We ran PBEsol+DMFT on NiGeO3 (R32) and found that its maximum long-time d-shell magnetic moment in the paramagnetic phase is 1.875 μ_B and its largest instantaneous d-shell magnetic moment is 1.910 μ_B.
We ran r2SCAN+U+rVV10 on V₂Te₂O₇F₂ (P-1, #2) and found that its m*_e (∥ layers) is 2.2 m0, its m_e* (DOS) is 2.0 m0, its electron effective density of states (Nc) at 300 K is 6.9e+19 per cm³, its energy of the next same-spin conduction band above the lowest conduction band is 0.18 eV, its absolute energy difference between the majority- and minority-spin conduction band edges is 0.50 eV and its m_h is 12 m0.
When Sc₆Te₂S (C2/m, #12) is calculated with PBEsol + SOC, the Eliashberg coupling constant λ is 0.29, the percentage of the electron-phonon coupling constant λ from the three lowest branches is 22 %, the SC transition temperature (Tc) is 0.00 K, the anisotropic superconducting transition temperature is 0.00 K, the electronic heat capacity coefficient renormalised by electron-phonon coupling is 18 mJ/(K² mol of formula units) and the electronic density of states N(E_F) for both spin directions is 0.66 per eV per atom.
When Al₂Co₅SiB₂ (P4/mbm, #127) is calculated with r2SCAN, the n(Co 3d) per atom summed over filled states is 8.0, the normalized first moment of the occupied Co 3d projected density of states about E_F is -2.44 eV, the n(Al 3p) per atom summed over filled states is 2.2, the normalized first moment of the occupied Al 3p projected density of states about E_F is -5.26 eV, the n(Si 3p) per atom summed over filled states is 2.9 and the normalized first moment of the occupied Si 3p projected density of states about E_F is -5.11 eV.
We ran r2SCAN on AlMnPt₂ (P4/mmm, #123) and found that its density of states at the Fermi level is 0.18 per eV per atom.
We ran HSE06 on ordered Cd₀.₈Zn₀.₂O (R-3m, #166) and found that its volume is 12.3 Å³ per atom.
When SnCaN₂ (Pna2₁, #33) is calculated with r2SCAN, the calcium electric field gradient (V_zz) is -2.51 ×10²¹ V/m², the η_Q(Ca) is 0.57, the abs(C_Q) for Ca is 2.47 MHz, the highest Ca NQR frequency is 0.512 MHz, the tin electric field gradient (V_zz) is -2.13 ×10²¹ V/m² and the η_Q(Sn) is 0.80.
When Sr3Hf2TiPt6 (Cmmm) is calculated with HSE06, the volume is 21.0 Å³ per atom.
When YbCs₂Cl₄ (I4/mmm, #139) (+1.5% biaxial strain in the (001) plane, other dimensions held) is calculated with PBEsol (remark: without LO-TO splitting), the highest optical phonon frequency at Γ is 227 cm^-1.
When ReMoV₂ (F-43m, #216) is calculated with RPA@r2SCAN, the ΔE_f is -0.24 eV per atom.
When Mn₃B₄ (Immm, #71) is calculated with LDA, the volume is 7.5 Å³ per atom. As measured, it has a volume of 8.24 Å³/atom (diffraction).
When AuAg₃Sr₂ (Fmmm, #69) is calculated with r2SCAN, the imaginary part of the interband dielectric function at 0.5 eV is 44, the imaginary part of the interband dielectric function at 0.75 eV is 16, the imaginary part of the interband dielectric function at 1 eV is 7.0, the imaginary part of the interband dielectric function at 1.25 eV is 9.4, the imaginary part of the interband dielectric function at 1.5 eV is 19 and the imaginary part of the interband dielectric function at 2 eV is 11.